Crystal	Symmetry	Case	Method	V/N [Å³/atom]	expt.
Ca2ScPt7P3	I-4m2	-	r2SCAN	17.0	-
Ba2TbNbO6	I4/m	-	r²SCAN+D3	15.1	volume = 15.19 Å³/atom (diffraction)
Sr2CuN2	I4/mmm	-	r²SCAN+rVV10	18.0	-
Zr4Ru3Pd	Pmmm	-	r2SCAN	17.6	-
BC8N	Cc	-	r2SCAN	9.2	-
K2TbYTe4	P2/m	-	r²SCAN+rVV10	35.0	-
Ti4V2Mo	R-3m	-	r2SCAN	16.0	-
Sr4HfO6	R-3c	-	r2SCAN	15.7	-
TaCrMn4	F-43m	-	r2SCAN	13.7	-
VTeS	R-3m	-	r²SCAN+rVV10	22.3	-
Bi2CuNbO6	P21/c	-	r2SCAN	13.9	-
Cs4AgIBr2	P2/m	-	r²SCAN+rVV10	50.7	-
Cs2KBaPb2Po(CO3)2F3	P3m1	-	r2SCAN	21.9	-
AuAg3	C2/m	-	r2SCAN	17.3	-
Lu2TiO5	Pnma	-	r²SCAN+U	12.3	-
MgGaAlSeS2Te	P1	+1.6% (001) biaxial strain	PBEsol	25.1	-
SrSn3Te4	Pm-3m	-	r²SCAN+rVV10	33.2	-
Ni3Ga2Sb4	P21/c	-	r²SCAN+rVV10	18.5	-
Ti4C3N	Pm-3m	-	HISS	9.7	-
Sc6BiP2S3	C2/m	-	r2SCAN	19.6	-
vacancy-ordered double perovskite cesium hexaiodoplatinate(IV)	-	-0.75% (111) biaxial strain	r2SCAN	42.5	unstrained Cs2PtI6 (Fm-3m): volume = 40.73 Å³/atom (diffraction)
Ru3Rh2Pt	P3m1	-	mBEEF	13.6	-
Cd2Al2SiGeO8F2	C2	-	MS1	11.1	-
hexagonal diamond Si	P63/mmc	-2.4% biaxial strain in the (11-20) plane	SCC-DFTB (tight binding)	19.7	unstrained Si (Fd-3m): volume = 20.02 Å³/atom (298 K, diffraction)